First-principles data

Q: What does PET-OMAD-S (machine-learned potential) give for Be (P63/mmc) (at 3 GPa)?
A: The shear modulus (Hill average) is 141.9 GPa, the Young's modulus (Hill average) is 314.1 GPa, the elastic constant C11 is 305.2 GPa, the elastic constant C12 is 51.80 GPa, the elastic constant C13 is 36.94 GPa and the elastic constant C33 is 335.3 GPa.
When Be (P63/mmc) at ambient pressure is measured, the shear modulus is 150 GPa (polycrystal) and the Young's modulus is 303 GPa (fiber). When Be (hcp, P63/mmc) at ambient pressure is measured, the C11 is 292 GPa (298 K), the C12 is 26.7 GPa (single crystal), the C13 is 14 GPa (single crystal, 298 K) and the C33 is 336.4 GPa (single crystal, 298 K).

Q: What does GGA-PBEsol give for In3P2As (P3m1, No. 156)?
A: The shear modulus (Hill average) is 30.36 GPa, the Young's modulus (Hill average) is 78.46 GPa, the elastic constant C11 is 110.1 GPa, the elastic constant C12 is 42.73 GPa, the elastic constant C13 is 35.69 GPa and the elastic constant C33 is 117.3 GPa.

Task: estimate the PET-OMAD-S (machine-learned potential) result for Ti2VB6 (R-3m, No. 166).
Answer: shear modulus (Hill average) 246.0 GPa, Young's modulus (Hill average) 554.9 GPa, highest zone-centre vibration of the computed cell 930.3 cm⁻¹, energy of mixing from TiB2 and VB2 in the P6/mmm structure -0.083 meV/atom, Poisson's ratio (Hill average) 0.128 and longitudinal speed of sound in a polycrystal 10.95 km/s

Task: estimate the PET-OMAD-S (machine-learned potential) result for defect chalcopyrite HgGa2S4 (I-4).
Answer: shear modulus (Hill average) 22.18 GPa, Young's modulus (Hill average) 55.87 GPa, elastic constant C11 56.37 GPa, elastic constant C12 25.42 GPa, elastic constant C13 31.96 GPa and elastic constant C33 58.10 GPa

Q: What does PET-OMAD-S (machine-learned potential) give for IrPd3 (Pm-3m, No. 221)?
A: The shear modulus (Hill average) is 94.40 GPa, the Young's modulus (Hill average) is 248.6 GPa, the highest zone-centre vibration of the computed cell is 230.0 cm⁻¹, the energy of mixing from Pd and Ir in the Fm-3m structure is 133.1 meV/atom, the Poisson's ratio (Hill average) is 0.317 and the longitudinal speed of sound in a polycrystal is 4.871 km/s.

Q: What does PET-OMat-S (machine-learned potential) give for InCu2Sb (P-6m2)?
A: The shear modulus (Hill average) is 30.30 GPa, the Young's modulus (Hill average) is 80.86 GPa, the elastic constant C11 is 116.4 GPa, the elastic constant C12 is 69.75 GPa, the elastic constant C13 is 61.67 GPa and the elastic constant C33 is 113.3 GPa.

Q: What does PET-OMAD-S (machine-learned potential) give for Heusler TiNi2Ga?
A: The shear modulus (Hill average) is 50.27 GPa, the Young's modulus (Hill average) is 137.2 GPa, the elastic constant C11 is 194.4 GPa, the elastic constant C12 is 156.9 GPa, the elastic constant C44 is 94.89 GPa and the Poisson's ratio (Hill average) is 0.365.

Task: estimate the PET-OMAD-S (machine-learned potential) result for AuIn2 (Fm-3m, No. 225) (external pressure of 4 GPa).
Answer: shear modulus (Hill average) 19.64 GPa, Young's modulus (Hill average) 54.96 GPa, elastic constant C11 113.5 GPa, elastic constant C12 79.16 GPa, elastic constant C44 21.48 GPa and Poisson's ratio (Hill average) 0.399

Task: estimate the PET-OMAD-S (machine-learned potential) result for NiAs-type PdSb.
Answer: shear modulus (Hill average) 28.88 GPa, Young's modulus (Hill average) 79.78 GPa, elastic constant C11 139.0 GPa, elastic constant C12 102.2 GPa, elastic constant C13 90.38 GPa and elastic constant C33 164.9 GPa

Q: What does PET-OMAD-S (machine-learned potential) give for Ga3Sb2P5 (R3m, No. 160)?
A: The shear modulus (Hill average) is 35.86 GPa, the Young's modulus (Hill average) is 91.01 GPa, the Poisson's ratio (Hill average) is 0.269, the longitudinal speed of sound in a polycrystal is 4.908 km/s, the transverse speed of sound in a polycrystal is 2.759 km/s and the elastic Debye temperature is 329.1 K.

Q: What does GGA-PBE give for rock-salt PbSe (Fm-3m, No. 225)?
A: The shear modulus (Hill average) is 27.47 GPa, the Young's modulus (Hill average) is 69.02 GPa, the elastic constant C11 is 116.7 GPa, the elastic constant C12 is 12.37 GPa and the elastic constant C44 is 17.36 GPa.
Experiment gives it a shear modulus of 26.2 GPa (isotropic average of measured elastic constants), a Young's modulus of 65.2 GPa (rock salt, ultrasonic sound velocity), a C11 of 124 GPa (cubic), a C12 of 19 GPa (300 K) and a C44 of 16.42 GPa (rock salt, 195.8 K).

Task: estimate the PET-OMat-S (machine-learned potential) result for AlB2-type ZrB2.
Answer: shear modulus (Hill average) 223.3 GPa, Young's modulus (Hill average) 504.3 GPa, elastic constant C11 529.4 GPa, elastic constant C12 38.09 GPa, elastic constant C13 123.9 GPa and elastic constant C33 408.8 GPa
As measured, ZrB2 (P6/mmm) has a shear modulus of 220 GPa (ceramic, >95% dense), a Young's modulus of 489 GPa, a C11 of 567.8 GPa (single crystal, 300 K), a C12 of 56.9 GPa (single crystal, 300 K), a C13 of 121 GPa (hexagonal) and a C33 of 436 GPa (single crystal, 300 K, rectangular parallelepiped resonance).

Q: What does PET-OMAD-S (machine-learned potential) give for Hf2VB6 (R-3m, No. 166)?
A: The shear modulus (Hill average) is 211.6 GPa, the Young's modulus (Hill average) is 490.6 GPa, the highest zone-centre vibration of the computed cell is 843.0 cm⁻¹, the energy of mixing from HfB2 and VB2 in the P6/mmm structure is 48.71 meV/atom, the Poisson's ratio (Hill average) is 0.159 and the longitudinal speed of sound in a polycrystal is 7.384 km/s.

Task: estimate the GGA-PBEsol result for ordered HgSe0.5Te0.5 (R3m, No. 160).
Answer: shear modulus (Hill average) 13.78 GPa, Young's modulus (Hill average) 37.58 GPa, elastic constant C11 68.76 GPa, elastic constant C12 35.91 GPa, elastic constant C13 31.99 GPa and elastic constant C33 74.93 GPa

Task: estimate the GGA-PBEsol result for ordered ZnSe0.5Te0.5 (P-4m2, No. 115) (-1.2% (001) biaxial strain).
Answer: shear modulus (Hill average) 25.91 GPa, Young's modulus (Hill average) 67.99 GPa, elastic constant C11 103.1 GPa, elastic constant C12 29.28 GPa and elastic constant C13 48.29 GPa

Task: estimate the GGA-PBEsol result for rock-salt CsCl (Fm-3m, No. 225).
Answer: shear modulus (Hill average) 6.66 GPa, Young's modulus (Hill average) 17.38 GPa, elastic constant C11 34.16 GPa, elastic constant C12 5.20 GPa and elastic constant C44 3.72 GPa
Experiment gives CsCl (Pm-3m) a Young's modulus of 25 GPa. Experiment gives CsCl (cubic, Pm-3m) a shear modulus of 10 GPa (293 K, polycrystal average from single-crystal data).

Task: estimate the GGA-PBEsol result for GaBP2 (P-4m2) (-1.5% biaxial strain in the (001) plane).
Answer: shear modulus (Hill average) 83.08 GPa, Young's modulus (Hill average) 204.8 GPa, elastic constant C11 249.2 GPa, elastic constant C12 43.84 GPa, elastic constant C13 78.79 GPa and elastic constant C33 247.8 GPa

Q: What does PET-OMat-S (machine-learned potential) give for MnSnO3 (R3c)?
A: The shear modulus (Hill average) is 69.96 GPa, the Young's modulus (Hill average) is 181.9 GPa, the Poisson's ratio (Hill average) is 0.300, the longitudinal speed of sound in a polycrystal is 6.402 km/s, the transverse speed of sound in a polycrystal is 3.420 km/s and the elastic Debye temperature is 492.7 K.

Task: estimate the GGA-PBEsol result for NaInO2 (R-3m).
Answer: shear modulus (Hill average) 58.17 GPa, Young's modulus (Hill average) 145.8 GPa, elastic constant C11 221.2 GPa, elastic constant C12 74.92 GPa and elastic constant C13 44.76 GPa

Q: What does PET-OMAD-S (machine-learned potential) give for Cd2HgS3 (P3m1, No. 156)?
A: The shear modulus (Hill average) is 15.70 GPa, the Young's modulus (Hill average) is 43.33 GPa, the elastic constant C11 is 86.82 GPa, the elastic constant C12 is 49.57 GPa, the elastic constant C13 is 43.78 GPa and the elastic constant C33 is 91.24 GPa.

Q: What does PET-OMAD-S (machine-learned potential) give for AlB2-type TaB2?
A: The shear modulus (Hill average) is 181.9 GPa, the Young's modulus (Hill average) is 445.1 GPa, the elastic constant C11 is 521.4 GPa, the elastic constant C12 is 123.1 GPa, the elastic constant C13 is 190.3 GPa and the elastic constant C33 is 372.8 GPa.
Measurements on it find a shear modulus of 228 GPa (powder) and a Young's modulus of 478 GPa (ceramic, 298 K, extrapolated to zero porosity).

Q: What does PET-OMat-S (machine-learned potential) give for Sr2ZnOsO6 (P4/mmm, No. 123)?
A: The shear modulus (Hill average) is 50.96 GPa, the Young's modulus (Hill average) is 133.3 GPa, the elastic constant C11 is 159.1 GPa, the elastic constant C12 is 70.33 GPa, the elastic constant C13 is 91.36 GPa and the elastic constant C33 is 252.8 GPa.

Task: estimate the PET-OMat-S (machine-learned potential) result for Zr3Si3N8 (R3, No. 146).
Answer: shear modulus (Hill average) 73.29 GPa, Young's modulus (Hill average) 188.7 GPa, elastic constant C11 214.1 GPa, elastic constant C12 88.72 GPa, elastic constant C13 104.1 GPa and elastic constant C33 350.8 GPa

Q: What does LDA give for ordered Hg0.5Mg0.5Se0.5Te0.5 (R3m, No. 160)?
A: The shear modulus (Hill average) is 14.09 GPa, the Young's modulus (Hill average) is 38.22 GPa, the elastic constant C11 is 72.35 GPa, the elastic constant C12 is 37.91 GPa and the elastic constant C13 is 29.27 GPa.

Task: estimate the PET-MAD-S 1.6 (machine-learned potential) result for In2AlAs2Sb (I-4m2, No. 119).
Answer: shear modulus (Hill average) 27.58 GPa, Young's modulus (Hill average) 71.14 GPa, elastic constant C11 97.66 GPa, elastic constant C12 28.34 GPa, elastic constant C13 43.71 GPa and elastic constant C33 80.79 GPa

Q: What does GGA-PBEsol give for rock-salt CsF?
A: The shear modulus (Hill average) is 10.96 GPa, the Young's modulus (Hill average) is 28.83 GPa, the elastic constant C11 is 50.33 GPa, the elastic constant C12 is 13.80 GPa, the elastic constant C44 is 7.68 GPa and the highest zone-centre vibration of the computed cell is 133.2 cm⁻¹.
When it is measured, the shear modulus is 9.61 GPa (NaCl structure, polycrystal, 298 K, Voigt-Reuss-Hill average of single-crystal constants, from single-crystal elastic constants), the Young's modulus is 25.41 GPa (NaCl structure, polycrystal, 298 K, Voigt-Reuss-Hill average of single-crystal constants, from single-crystal elastic constants), the C11 is 50.8 GPa (300 K), the C12 is 13.8 GPa (NaCl structure) and the C44 is 7.75 GPa (300 K).

Q: What does PET-OMAD-S (machine-learned potential) give for WRe (Pm-3m)?
A: The shear modulus (Hill average) is 91.26 GPa, the Young's modulus (Hill average) is 250.6 GPa, the elastic constant C11 is 397.7 GPa, the elastic constant C12 is 294.8 GPa, the elastic constant C44 is 133.9 GPa and the Poisson's ratio (Hill average) is 0.373.

Q: What does GGA-PBEsol give for antifluorite Li2S (Fm-3m, No. 225)?
A: The shear modulus (Hill average) is 33.62 GPa, the Young's modulus (Hill average) is 79.66 GPa, the elastic constant C11 is 85.85 GPa, the elastic constant C12 is 20.23 GPa and the elastic constant C44 is 34.17 GPa.

Q: What does GGA-PBEsol give for B1 AgBr?
A: The shear modulus (Hill average) is 10.47 GPa, the Young's modulus (Hill average) is 29.46 GPa, the elastic constant C11 is 78.07 GPa, the elastic constant C12 is 39.72 GPa, the elastic constant C44 is 6.82 GPa and the Poisson's ratio (Hill average) is 0.406.
Measurements on it find a shear modulus of 8.89 GPa (rock salt, 298 K, Hill average of single-crystal constants, ultrasonic pulse), a Young's modulus of 25.3 GPa, a C11 of 56.3 GPa (bromyrite, single crystal, 299 K), a C12 of 33 GPa (single crystal, 293 K, ultrasonic), a C44 of 7.28 GPa (rock salt, single crystal) and a Poisson's ratio of 0.397 (NaCl type, polycrystal, Voigt average from single-crystal elastic constants).

Task: estimate the GGA-PBEsol result for zinc-blende GaSb (F-43m, No. 216) (external pressure of 6 GPa).
Answer: shear modulus (Hill average) 33.47 GPa, Young's modulus (Hill average) 87.98 GPa, elastic constant C11 108.8 GPa, elastic constant C12 64.05 GPa and elastic constant C44 43.87 GPa
Experiment gives GaSb (F-43m) at ambient pressure a shear modulus of 34.2 GPa (isotropic average of measured elastic constants), a Young's modulus of 85 GPa (polycrystal, 298 K), a C11 of 88.39 GPa (single crystal, 298 K) and a C44 of 42 GPa (single crystal). Experiment gives GaSb (cubic, F-43m) at ambient pressure a C12 of 40.33 GPa (single crystal, 298 K).

Task: estimate the PET-OMAD-S (machine-learned potential) result for 2H-SiC (P6_3mc, No. 186) (external pressure of 6 GPa).
Answer: shear modulus (Hill average) 190.1 GPa, Young's modulus (Hill average) 450.8 GPa, elastic constant C11 521.5 GPa, elastic constant C12 138.3 GPa, elastic constant C13 59.00 GPa and elastic constant C33 595.6 GPa
In the lab, SiC (phase not stated) at ambient pressure shows a shear modulus of 168.3 GPa (298 K, sample density 3.128 g/cm3). In the lab, SiC (α, P63mc) at ambient pressure shows a Young's modulus of 410 GPa (ceramic of density 3.10 g/cm3).

Q: What does MACE-MPA-0 (machine-learned potential) give for PtAgCu2 (I-4m2)?
A: The shear modulus (Hill average) is 33.02 GPa, the Young's modulus (Hill average) is 91.67 GPa, the elastic constant C11 is 150.2 GPa, the elastic constant C12 is 137.6 GPa, the elastic constant C13 is 117.3 GPa and the elastic constant C33 is 185.4 GPa.